Within PBEsol, YVO₄ (I4₁/amd) is found to have a mean electron mass of 1.10 electron masses.
Electrons in the conduction band of K₂ZnSi₂O₆ (C222₁) was studied in r²SCAN with spin–orbit coupling, where its Seebeck coefficient at 600 K (doping 1e+18 per cm³) equals -484 μV/K, its Seebeck coefficient at 600 K (doping 1e+19 per cm³) equals -289 μV/K and its Seebeck coefficient at 600 K (doping 1e+20 per cm³) equals -118 μV/K.
Within r²SCAN+U, quadruple perovskite GdCu₃Fe₄O₁₂ is found to have an energy above hull of 35 meV/atom and a density of 6.30 g/cm³.
Within r²SCAN+rVV10, CaHI (P4/nmm) is found to have a highest phonon frequency of 1062 cm-1, a highest longitudinal phonon frequency at gamma of 1062 cm-1, a mean phonon frequency of 382 cm-1, a Debye temperature of the mean phonon frequency of 734 K, a widest phonon gap of 553 cm-1 and a zero point energy of 71.1 meV/atom.
Within r²SCAN, CsLi7(P2O7)2 (P-1) is found to have a gap slope with pressure of 86.7 meV/GPa, a theoretical gap slope with log volume of -4.81 eV, a theoretical least direct gap slope with log volume of -4.90 eV and a hydrostatic bulk modulus of 55.5 GPa.
In experiments on LiCl (Fm-3m), the band gap is 9.4 eV. Within HSE06, B3 LiCl is found to have a theoretical least direct gap of 7.38 eV.
Within r²SCAN+rVV10 shifted to the HSE06 gap, C₆H₁₂N₅NaO₅ (P1̄) is found to have an onset of direct absorption at 1 per μm of 3.84 eV, a theoretical onset above band gap of 0.02 eV, an onset of direct absorption at 10 per μm of 3.84 eV, a direct absorption at 589 nm of 0.00 per μm and an efficiency of an ideal solar cell 0.5 μm thick by direct absorption of 0.2 %.
Within r²SCAN, the La₃Ge₂Si(010) surface (Pnma) is found to have an adsorption energy of whole N2 in r2SCAN of -1.06 eV.
Within r²SCAN, Li2Ca7TlN2 (Cmmm) is found to have a colour CIELAB (L*) of 60, a colour CIELAB (a*) of -2, a colour CIELAB (b*) of 6 and a colour CIELAB (C*) of 6.
Within r²SCAN+rVV10, amorphous Si₀.₅₅K₀.₃Na₀.₁₅O₁.₃₂₅ (remark: a learned potential made the glass) is found to have a density of 2.35 g/cm³.
CuP₁₅ (P1̄) was studied in r²SCAN+rVV10 shifted to the HSE06 gap, where its refractive index at long wavelengths equals 3.31, its electronic permittivity equals 10.9, its refractive index at 589 nm equals 4.03, its birefringence at long wavelengths equals 0.365, its birefringence at 589 nm equals 0.790 and its onset of direct absorption at 1 per μm equals 1.90 eV.
Within r²SCAN, Ni₃Ge₂ (Cmcm) is found to have an energy of formation of -0.23 eV per atom.
the orthorhombic Zr₃AlN(021)/o-Zr₃N₄(100) interface was studied in r²SCAN+rVV10, where its shortest distance across equals 2.04 Å and its interface dipole equals 0.56 eV.
A pair made of carbon substituting for oxygen and tantalum substituting for hafnium in monoclinic HfO₂ was studied in r²SCAN (remark: the host may rearrange around C_O–Ta_Hf(+5); C_O–Ta_Hf(+5) may not be converged), where its metastable transition level above valence band (+6/+5) equals 0.20 eV.
Within r²SCAN, Zr₃TaMoTc₃C₄ (P4mm) is found to have a density of 9.28 g/cm³, a cohesive energy of 7.27 eV/atom and a states at Fermi level of 0.298 per eV per atom.
Within N12, CdSnPAs (I2₁2₁2₁) (under biaxial strain of +2% in the (100) plane) is found to have a volume of 26.8 Å³ per atom.
Y vacancy in M'-YTaO4 (P2/c) was studied in r²SCAN with HSE06 band edges, where its zero phonon line (electron capture at charge -2) equals 4.03 eV, its relaxation energy (electron capture at charge -2) equals 1.48 eV, its mean phonon energy (electron capture at charge -2) equals 58 meV, its lower bound on the Huang Rhys factor (electron capture at charge -2) equals 25.5, its classical barrier to nonradiative capture (electron capture at charge -2) equals 1.10 eV and its emission peak if radiative (electron capture at charge -2) equals 2.55 eV.
LiNd₂IrO₆ (P2₁/c) was studied in HSE06, where its electronic permittivity equals 5.20, its refractive index equals 2.28, its birefringence equals 0.135, its reflectance below the gap equals 0.152 and its electronic polarisability equals 16.8 Å³ per formula unit.
Within r²SCAN shifted to the HSE06 gap, Ba2V4Te3O18 (C2/c) is found to have a refractive index at long wavelengths of 2.05, an electronic permittivity of 4.22, a refractive index at 589 nm of 2.12, a birefringence at long wavelengths of 0.102, a birefringence at 589 nm of 0.118 and a Abbe number of 22.
CaTm2S4 (Pnma) was studied in r²SCAN, where its rms displacement at 298 K (S, a) equals 0.085 Å, its rms displacement at 298 K (S, b) equals 0.082 Å and its rms displacement at 298 K (S, c) equals 0.089 Å.
Gd₂W₃O₁₂ (C2/c) was studied in r²SCAN, where its effective density of valence states at 300 K equals 5e+20 per cm³, its distance to the next valence band of its spin equals 0.00 eV and its distance to the valence top of the other spin equals 0.01 eV.
K₂ThNpO₆ (Fm3̄m) was studied in r²SCAN shifted to the HSE06 gap, where its refractive index at long wavelengths equals 1.98, its electronic permittivity equals 3.91, its refractive index at 589 nm equals 2.03, its Abbe number equals 26, its onset of direct absorption at 1 per μm equals 4.65 eV and its theoretical onset above band gap equals 0.75 eV.
RbLiMgS₂ (I4̄m2) was studied in HSE06, where its theoretical band gap equals 4.23 eV.
RbCaICl₂ (P4/mmm) was studied in r²SCAN+rVV10, where its energy above hull equals 61 meV/atom, its cohesive energy equals 3.75 eV/atom, its density equals 3.06 g/cm³ and its formation energy with spin-orbit coupling equals -2.316 eV/atom.